DFT results

Compound	Symmetry	System	Theory	Remark	Cell volume per atom [Å^3/atom]	experimental value
Sc3O5	C2/c, monoclinic	-	r²SCAN	-	12	-
FeNi2Pt	P4/mmm, tetragonal	-	r²SCAN	-	12	-
Nb4CoPt3Al4	Pm, monoclinic	-2.4% uniaxial strain along [010]	PBEsol	-	15	-
Ba2AgGa2	C2/m, monoclinic	-	r²SCAN	-	32	-
ordered Mg0.5Zn0.5S	P3m1, trigonal	-	HSE06	-	21	-
ordered FrCs1.5Rb0.5H3	Cm, monoclinic	-	r²SCAN+SOC	-	32	-
Mn3Ni	P-4m2, tetragonal	-	r²SCAN	-	13	-
Sc2V3Cu	R-3m, rhombohedral	-	r²SCAN	-	16	-
Ta2NbC2	C2/c, monoclinic	-	r²SCAN	-	13	-
Ni6Ge2Si	P-62m, hexagonal	-	optPBE-vdW	doubtful: it relaxed to a cell whose proportions differ from the given one's by over 8%	12	-
Sr2AgZn4Si3	P-4m2, tetragonal	-	r²SCAN	-	19	-
Cu4CdAl	C2/m	-	PBEsol	-	13	-
FeMoCoPt	P4/nmm, tetragonal	1 + 1 superlattice	BEEF-vdW	-	14	-
ordered Ba0.5Ca0.5Zn2O3	C2/m, monoclinic	-	HSE06	-	13	-
NbAg4	I4/m	-	r²SCAN	-	17	-
PbGe13	I-4m2, tetragonal	-	PBEsol	-	24	-
Pt5CdGe	P4/mmm, tetragonal	-	r²SCAN	-	16	-
Cd3SF4	R-3m, rhombohedral	-	r²SCAN+rVV10	-	15	-
ordered Cd0.75Hg0.25Se0.25S0.75	Imm2, orthorhombic	-	PBEsol	-	26	-
Hf2PSe2	R-3m, rhombohedral	-	r²SCAN+rVV10	-	22	-
Nb3Se4	P6_3/m, hexagonal	-	PBEsol	-	21	volume 21.48 Å³/atom (diffraction)
Ir2NiPtCu6	Pm, monoclinic	-	PBEsol	-	12	-
lead hydroxybromide (Pb(OH)Br)	C2/m, monoclinic	-	r²SCAN+rVV10	-	19	-
copper(I) tetracyanoborate (CuBC4N4)	F-43m, cubic	-	r²SCAN	-	31	-
cubic perovskite silver tantalate	-	-	PBEsol	-	12	AgTaO3 (R3c): volume 12.10 Å³/atom (diffraction)
Ba2PaPuO6	P2_1/c, monoclinic	-	r²SCAN+U	-	17	-
BaSr2Zn2	C2/m, monoclinic	-	r²SCAN	-	39	-
VSi2C3	P3m1, trigonal	-	LDA	-	10	-
TiSnTe6	C2/m, monoclinic	-	r²SCAN+rVV10	-	31	-
Sc2SiSe	Cmcm	-	PBEsol	-	19	-
BaAg4Cd	P-6m2, hexagonal	-	r²SCAN	-	23	-
La7Mg	Fm-3m, cubic	-	r²SCAN	-	35	-